First-principles data

- (Y0.75In0.25)2O3 (space group Ia-3, #206), random mixed crystal: r2SCAN meta-GGA enthalpy of mixing 25.5 meV per atom, interaction parameter Ω 0.340 eV per shared site, calculated density 5.47 g/cc, relative volume deviation from Vegard's law 0.2 %
- Mg2GeO4 (space group Fddd, #70): r2SCAN shifted to the HSE06 gap n∞ 1.73, optical dielectric constant 2.98, refractive index at 589 nm 1.75, long-wavelength Δn 0.071, birefringence at a wavelength of 589 nm 0.075, Abbe coefficient 49 [experiment: Mg2GeO4 (Fd-3m): refractive index 1.769 (powder, at 589 nm, grain immersion in white light)]
- intermetallic CoRh2Ir (space group I4/mmm, #139): r2SCAN meta-GGA average Bader volume per Co atom 9.8 Å³, average Bader volume per Rh atom 13.7 Å³, average Bader volume per Ir atom 15.8 Å³
- Ta3In (space group Pm-3n), at 6 GPa: MACE-MPA-0 (machine-learned potential) mean atomic volume 17.7 Å³ per atom